First-principles data

Task: estimate the PBE result for rock-salt NaF [Fm-3m].
Answer: mean linear thermal expansion coefficient at 300 K 34.74 10⁻⁶/K, mean Grüneisen parameter at 300 K 1.629, heat capacity at constant pressure at 300 K 47.90 J/(mol K) and entropy at 298.15 K 53.38 J/(mol K)
Experimentally, it has a linear thermal expansion coefficient of 33.5 10⁻⁶/K (300 K), a Grüneisen parameter of 1.51 (NaCl structure, from thermal data), a heat capacity of 45.88 J/(mol K) (276.2 K) and a standard entropy of 51.3 J/(mol K) (villiaumite).

Q: What does PBEsol give for InAl3Sb4 [P-43m]?
A: The mean linear thermal expansion coefficient at 300 K is 4.269 10⁻⁶/K, the mean Grüneisen parameter at 300 K is 0.519, the heat capacity at constant pressure at 300 K is 185.68 J/(mol K) and the entropy at 298.15 K is 288.08 J/(mol K).

Q: What does PBEsol give for ZrLu2B6 [R-3m]?
A: The mean linear thermal expansion coefficient at 300 K is 5.537 10⁻⁶/K, the mean Grüneisen parameter at 300 K is 1.287, the heat capacity at constant pressure at 300 K is 154.98 J/(mol K) and the entropy at 298.15 K is 133.83 J/(mol K).

Q: What does PET-OMAD-S (machine-learned potential) give for rock-salt CaTe?
A: The mean linear thermal expansion coefficient at 300 K is 13.69 10⁻⁶/K, the mean Grüneisen parameter at 300 K is 1.306, the heat capacity at constant pressure at 300 K is 49.00 J/(mol K) and the entropy at 298.15 K is 80.68 J/(mol K).
Experimentally, it has a standard entropy of 80.8 J/(mol K) (298 K).

Q: What does PBEsol give for AlB2-type MgB2 [P6/mmm]?
A: The mean linear thermal expansion coefficient at 300 K is 8.353 10⁻⁶/K, the thermal expansion coefficient across the c axis at 300 K is 5.683 10⁻⁶/K, the thermal expansion coefficient along the c axis at 300 K is 13.70 10⁻⁶/K, the mean Grüneisen parameter at 300 K is 1.299, the heat capacity at constant pressure at 300 K is 49.47 J/(mol K) and the entropy at 298.15 K is 34.68 J/(mol K).
When it is measured, the linear thermal expansion coefficient is 8.3 10⁻⁶/K (298 K, approximate value), the linear thermal expansion coefficient is 5.4 10⁻⁶/K (in the basal plane, 250 K, neutron powder diffraction), the linear thermal expansion coefficient is 11.4 10⁻⁶/K (AlB2 type, along c, 298 K), the heat capacity is 11.43 cal/(mol K) (293 K) and the standard entropy is 8.6 cal/(mol K) (298 K).

Task: estimate the PBEsol result for rock-salt CsBr.
Answer: mean linear thermal expansion coefficient at 300 K 38.27 10⁻⁶/K, mean Grüneisen parameter at 300 K 1.642, heat capacity at constant pressure at 300 K 52.34 J/(mol K) and entropy at 298.15 K 116.94 J/(mol K)
In the lab, CsBr (CsCl structure, Pm-3m) shows a Grüneisen parameter of 1.956 (300 K). In the lab, CsBr (Pm-3m) shows a linear thermal expansion coefficient of 47 10⁻⁶/K (300 K), a heat capacity of 52.2 J/(mol K) (298.15 K) and a standard entropy of 113.1 J/(mol K) (298.15 K, evaluated compilation).

Q: What does PET-OMAD-S (machine-learned potential) give for TaAs [Fdd2]?
A: The mean linear thermal expansion coefficient at 300 K is 6.608 10⁻⁶/K, the mean Grüneisen parameter at 300 K is 1.556, the heat capacity at constant pressure at 300 K is 46.86 J/(mol K) and the entropy at 298.15 K is 61.94 J/(mol K).

Q: What does PBEsol give for rock-salt HfN?
A: The mean linear thermal expansion coefficient at 300 K is 6.110 10⁻⁶/K, the mean Grüneisen parameter at 300 K is 1.844, the heat capacity at constant pressure at 300 K is 40.12 J/(mol K) and the entropy at 298.15 K is 44.28 J/(mol K).
In experiments on it, the linear thermal expansion coefficient is 6.9 10⁻⁶/K (cubic B1, 273 to 1273 K), the heat capacity is 40.4 J/(mol K) and the standard entropy is 45 J/(mol K) (298 K).

Q: What does PBE give for rock-salt SrTe [Fm-3m]?
A: The mean linear thermal expansion coefficient at 300 K is 16.55 10⁻⁶/K, the mean Grüneisen parameter at 300 K is 1.497, the heat capacity at constant pressure at 300 K is 50.12 J/(mol K) and the entropy at 298.15 K is 93.96 J/(mol K).

Task: estimate the PET-OMAD-S (machine-learned potential) result for rock-salt KCl.
Answer: mean linear thermal expansion coefficient at 300 K 40.68 10⁻⁶/K, mean Grüneisen parameter at 300 K 1.654, heat capacity at constant pressure at 300 K 51.58 J/(mol K) and entropy at 298.15 K 84.30 J/(mol K)
In the lab, KCl (Fm-3m) shows a linear thermal expansion coefficient of 37.4 10⁻⁶/K (single crystal), a Grüneisen parameter of 1.6 (298.15 K, thermodynamic), a heat capacity of 12.31 cal/(mol K) (298 K) and a standard entropy of 82.59 J/(mol K) (298.15 K).

Task: estimate the PET-OMAD-S (machine-learned potential) result for ScLuP2O8 [I-4m2].
Answer: mean linear thermal expansion coefficient at 300 K 9.608 10⁻⁶/K, thermal expansion coefficient across the c axis at 300 K 12.94 10⁻⁶/K, thermal expansion coefficient along the c axis at 300 K 2.943 10⁻⁶/K, mean Grüneisen parameter at 300 K 1.720, heat capacity at constant pressure at 300 K 205.6 J/(mol K) and entropy at 298.15 K 193.3 J/(mol K)

Q: What does PET-OMAD-S (machine-learned potential) give for LiI [Fm-3m]?
A: The mean linear thermal expansion coefficient at 300 K is 36.38 10⁻⁶/K, the mean Grüneisen parameter at 300 K is 1.540, the heat capacity at constant pressure at 300 K is 50.18 J/(mol K) and the entropy at 298.15 K is 83.52 J/(mol K).
When it is measured, the linear thermal expansion coefficient is 56 10⁻⁶/K (273 to 350 K), the Grüneisen parameter is 2.22 (298.15 K, thermodynamic), the heat capacity is 51.04 J/(mol K) (298 K) and the standard entropy is 85.77 J/(mol K) (298.15 K).